First-principles data

V2PuRb3O8 (P-3m1); r2SCAN; magnetisation μ_0M: 0.23 T
Ga2RuSc6 (P-62m); r2SCAN; calculated bandgap: 0.0 eV
hcp Cd (P63/mmc), at 4.5 GPa; r2SCAN (remark: without LO-TO splitting); ω_max(Γ): 132 cm-1
AlNiLa2O6 (R-3); LDA; DOS near E_F (about ±0.2 eV): 0.298 states/eV per atom; spin polarization around the Fermi energy: 97.58 %; largest single-site spin moment (m_max): 0.739 μB
Li4Ga3Si3O12Cl (P-43n); r2SCAN; rms vibrational amplitude of lithium along a single axis at T = 298 K: 0.121 Å; rms vibrational amplitude of gallium along a single axis at T = 298 K: 0.081 Å; rms vibrational amplitude of silicon along a single axis at T = 298 K: 0.077 Å; rms vibrational amplitude of oxygen along a single axis at T = 298 K: 0.094 Å; rms vibrational amplitude of chlorine along a single axis at T = 298 K: 0.134 Å
Pd4Nb5P4 (I4/m); r2SCAN; K_0: 202 GPa
VTiNb2O8 (Imm2); PBEsol; magnetization M: 0.2 μB/atom
C4H8Li2O8 (P-1), (012) surface plane, CHO2-terminated, with LiC2H3O beneath, from the bulk band edges; r²SCAN+rVV10; E_vac − E_VBM: 7.3 eV
y-Y2Si2O7, at T = 300 K; r2SCAN; lattice heat conductivity: 7.4 W/m-K; lattice thermal conductivity κ_l in the absence of isotopic disorder: 7.4 W/m-K; lattice thermal conductivity of a polycrystal with 100 nm grains: 4.6 W/m-K; lattice contribution to the thermal diffusivity: 3.4 mm²/s; isochoric heat capacity per unit volume: 2.21 MJ/(m³ K); heat-capacity-weighted anharmonic linewidth-to-frequency ratio in percent: 1.5; vs expt.: Y2Si2O7 (C2/m): thermal conductivity = 6.5 W/(m K) (polycrystal, 295 K, TDTR on single grains)
NbYB4 (Immm); r2SCAN; interband contribution to ε_2 at 0.5 eV: 38; interband contribution to ε_2 at 0.75 eV: 45; interband contribution to ε_2 at 1 eV: 37; interband contribution to ε_2 at 1.25 eV: 27; interband contribution to ε_2 at 1.5 eV: 24; interband contribution to ε_2 at 2 eV: 18
Cu2Mg2Sr3As4 (P-3m1), at T = 300 K; r2SCAN; 50% quantile of the κ_L-weighted phonon frequency distribution for a 100 nm grain size: 77 cm-1; 90% quantile of the κ_L-weighted phonon frequency distribution for a 100 nm grain size: 139 cm-1
Ga3Ni2Sc (P6/mmm); r2SCAN; mean Bader atomic volume of scandium: 12.0 Å3; mean Bader atomic volume of nickel: 14.2 Å3; mean Bader atomic volume of gallium: 15.6 Å3
Fe7O8 (P-1); r²SCAN+U; magnetization M: 0.3 μB/atom
V24CdSr11O72 (Pm); HSE06; calculated E_g (with SOC): 4.24 eV
ordered Ti2Ga0.5Al2.5 (P4/m); r2SCAN; interband contribution to ε_2 at 0.5 eV: 67; interband contribution to ε_2 at 0.75 eV: 45; interband contribution to ε_2 at 1 eV: 31; interband contribution to ε_2 at 1.25 eV: 29; interband contribution to ε_2 at 1.5 eV: 27; interband contribution to ε_2 at 2 eV: 18
Co2CaGeN (Cmcm); r2SCAN; volume scaling exponent of the magnetic moment: 2.90; bulk modulus of elasticity: 124 GPa
PbNiSc (P-62m); r2SCAN; Fermi-level DOS including spin-orbit effects: 0.30 per eV per atom
Sr3Ga3Ge2TaO14 (P321); r²SCAN shifted to the HSE06 gap; index of refraction at 589 nm for light polarized perpendicular to the c-axis: 1.81; n_c(589 nm): 1.87
MoK3Se4 (I-43m); TM; magnetization M: 0.1 μB/atom
YRhBi (P-62m); r2SCAN; Fermi-level DOS including spin-orbit effects: 0.48 per eV per atom
K2CdZn2S4 (C2/m); r2SCAN; electric field gradient (EFG) V_zz at zinc nuclei: -3.52 ×10²¹ V/m²; EFG asymmetry parameter η at the Zn site: 0.86; modulus of the zinc nuclear quadrupole coupling e²Qq/h: 10.4 MHz; max. NQR freq. (Zn): 2.81 MHz
Nb6Si5 (Ibam); r2SCAN; rigidity modulus: 116 GPa; Young modulus: 290 GPa; Poisson ratio (ν): 0.25; volumetric mass density: 6.71 g/cc; bulk modulus of elasticity: 196 GPa; A_U: 0.10
Ag2InSb (P21/m); r2SCAN; cell volume per atom: 22 Å3/atom
HfNF (R-3m); HSE06+BSE; E_b^exc of the direct-exciton ground state: 0.529 eV; 589 nm refractive index with excitonic contributions included: 2.356
CaAgPdF6 (C2/c); r2SCAN; K_0: 42 GPa
ZnCaO2 (Pnma); r2SCAN; electronic part of the relative permittivity (ε_el): 4.02; ε_ionic: 15.9; refractive index: 2.01; optical anisotropy Δn: 0.015; sub-bandgap reflectance: 0.112; electronic polarisability: 5.70 Å³ per formula unit
DyErCl6 (C2); HSE06 (remark: 4f levels left out); calculated smallest direct band-gap energy E_g,dir: 6.12 eV
NbZn2Ga (P4/mmm); anisotropic Eliashberg theory in r²SCAN; anisotropic Eliashberg T_c (r2SCAN, with any spin-orbit correction): 0.0 K
Pd5Zn4In (P4/mmm); r2SCAN; ΔH_f: -0.6 eV per atom
SnAcMgBr (R-3m); r²SCAN+D3(BJ)+SOC (remark: doubtful: it includes the strain energy of another functional's geometry); ΔH_f: -1.2 eV per atom
Ta3NiS6 (P6322); PBEsol; ρ (I ∥ a) at room temperature: 82 micro-ohm cm; resistivity parallel to c at room temperature: 620 micro-ohm cm; vs expt.: resistivity = 240 μΩ cm (298 K, layered crystal)
CoTaGe (P4/nmm), +1.5% strain along the [001] axis, no transverse cell relaxation; SevenNet-l3i5 (machine-learned potential) (remark: without LO-TO splitting); ω_max(Γ): 278 cm-1